Calculated properties

Bi4Si3O12(110) [I-43d] on an IrF3(10-14) [R-3c] substrate by r2SCAN+rVV10 => shortest nearest-neighbor distance across the interface 1.98 angstrom, dipole-induced potential shift at the interface -2.22 eV
K2Th(BO3)2 in R-3m by r²SCAN => principal component of the electric field gradient at the oxygen site -5.44 ×10²¹ V/m², EFG asymmetry parameter η at the O site 0.83, absolute value of the nuclear quadrupole coupling constant of oxygen 3.37 MHz, highest ν_NQR(O) 0.917 MHz
Sc2ZrNi4Ge2Si2 in Immm by r²SCAN => small-sphere absorption in water over the 400–700 nm range 15 μm²/μm³, small-sphere absorption in water over the 700–1350 nm range 5.1 μm²/μm³
MnIrAl2(1 0 3) surface in P4/mmm by r²SCAN => surface formation energy 1.78 J m-2
ScAm3O6 in R-3 by r2SCAN shifted to the HSE06 gap => computed E_onset − Eg 0.03 eV, energy at which direct absorption first reaches 10 per micrometre 2.63 eV, coefficient of direct absorption for 589 nm light 0.00 per μm, ideal PCE at 0.5 μm absorber thickness (direct transitions only) 10.0 %
Si3O6S in P2_1 by r²SCAN => volume per atom 15.4 Å³ per atom
HfTiMnIr in P4mm by GGA-PBEsol => volume per atom 14.8 Å³ per atom
AgSnGeO5 in C2/c by r²SCAN => mass density 6.25 g/cc
Ba3Zr2TiO9 in P-3m1 by r²SCAN => computed band gap 3.00 eV
AuInGeSe2S2 in C2, -1.6% uniaxial strain along [100] by mTASK (remark: doubtful) => harmonic mean of the directional hole effective masses 0.440 m₀
Ag2AlBS4 in I-4 by r²SCAN => Froehlich coupling parameter of the electron polaron 0.449, polaron binding energy for electrons 19 meV, electron polaron effective mass 0.28 m₀, hole–LO-phonon Fröhlich coupling αh 0.895, hole polaron stabilization energy 39 meV, polaron effective mass mp* (holes) 1.2 m₀
Y5Sb2 in C2/c by r2SCAN+rVV10 => N(EF) including spin-orbit coupling 0.51 per eV per atom
LaZn3P3 in P6_3/m by r²SCAN => Froehlich coupling parameter of the electron polaron 0.730, polaron binding energy for electrons 21 meV, electron polaron effective mass 0.52 m₀, hole–LO-phonon Fröhlich coupling αh 0.610, hole polaron stabilization energy 17 meV, polaron effective mass mp* (holes) 0.34 m₀
Li2Tl2PuS4 in C2/m by r²SCAN => average Bader charge of Li 0.87 e, average Bader charge of Tl 0.62 e, average Bader charge of Pu 1.95 e, average Bader charge of S -1.23 e
Mn3Ni2Si in Fd-3m by r²SCAN (remark: metallic, and in good metals electrons carry most of the heat) => bulk-to-shear modulus ratio 1.51, longitudinal sound velocity vL 6.14 km/s, transverse sound velocity 3.64 km/s, average sound velocity 4.04 km/s, TD 515 K, minimum lattice contribution to the thermal conductivity 1.4 W/(m K)
HfRu(100) [Pm-3m] on a BN(100) [F-43m] substrate, lattice match 2 by r2SCAN+rVV10 => shortest nearest-neighbor distance across the interface 2.01 angstrom, dipole-induced potential shift at the interface -2.88 eV
In2AlGaTe4 in C2 by r²SCAN => lowest optical phonon frequency at Γ (imaginary shown as negative) 27.57 cm-1
3R-MoTe2 by B3LYP => computed band gap 1.71 eV [experimental value: MoTe2 (2H, P63/mmc): band gap 0.86 eV (300 K, near-infrared transmission in diamond anvil cell)]
HfB2 in P-3m1 by rev-vdW-DF2 => D(E) averaged from about 0.4 eV below to about 0.4 eV above EF 0.092 states/eV per atom
Sr2Ag4AuGa3 in P-4m2 by r²SCAN => principal component of the electric field gradient at the strontium site 0.78 ×10²¹ V/m², EFG asymmetry parameter η at the Sr site 0.92, absolute value of the nuclear quadrupole coupling constant of strontium 5.75 MHz, highest ν_NQR(Sr) 0.888 MHz
Sm3Si6N11 in P4bm by r²SCAN (remark: signs depend on the cell's orientation) => lattice contribution to the linear electro-optic coefficient r13 -1.32 pm/V, lattice contribution to the linear electro-optic coefficient r33 -1.62 pm/V, lattice contribution to the linear electro-optic coefficient r51 -0.01 pm/V
RbKSb2S4 in C2 by r2SCAN+rVV10 => valence-band separation Ev1 − Ev2 0.48 eV
Ti2Ta4C3P3 in C2/c by r²SCAN => shortest Ti–C distance 2.18 angstrom, shortest Ta–C distance 2.20 angstrom, shortest Ti–P distance 2.50 angstrom
BaBi2O6 in P-31m, Se substituting for O, 1 in 18 by r²SCAN => substitutional energy 2.05 eV
Sr2Pd6Ge in C2/m by r²SCAN => small-sphere absorption in water over the 400–700 nm range 21 μm²/μm³, small-sphere absorption in water over the 700–1350 nm range 5.7 μm²/μm³
Pd8Te2Se in C2/m by r²SCAN => principal component of the electric field gradient at the tellurium site 5.51 ×10²¹ V/m², EFG asymmetry parameter η at the Te site 0.30, principal component of the electric field gradient at the selenium site -12.6 ×10²¹ V/m², EFG asymmetry parameter η at the Se site 0.12
ThRh3(100) [Pm-3m] on a TlCl(110) [Pm-3m] substrate by r2SCAN+rVV10 => shortest nearest-neighbor distance across the interface 2.41 angstrom, dipole-induced potential shift at the interface 0.573 eV
Ca5Sn3O in I4/mcm by r²SCAN => volume per atom 28.1 Å³ per atom
NpCo2Ge2 in I4/mmm by GGA-PBEsol (remark: doubtful) => mass density 10.93 g/cc, mean nearest-neighbor separation 2.450 angstrom, c-axis lattice parameter 10.03 angstrom, average of the 4 shortest interatomic distances from the Co site 2.305 angstrom [experimental value: c = 9.556 Å (ThCr2Si2 type)]
Ir3Pt(11-20) surface in R-3m, 8.2 Å film by TM => electron work function 5.05 eV
K2Se2O7 in C2/c by r²SCAN => root-mean-square displacement of K along one axis at 0 K 0.065 angstrom, root-mean-square displacement of Se along one axis at 0 K 0.044 angstrom, root-mean-square displacement of O along one axis at 0 K 0.074 angstrom
LiAuH2 in R-3m, -3% uniaxial strain along [11-20], other dimensions held by HSE => computed Eg^dir 1.039 eV, strain energy Es 1.800 meV per atom, uniaxial stress (tension positive) -1.872 GPa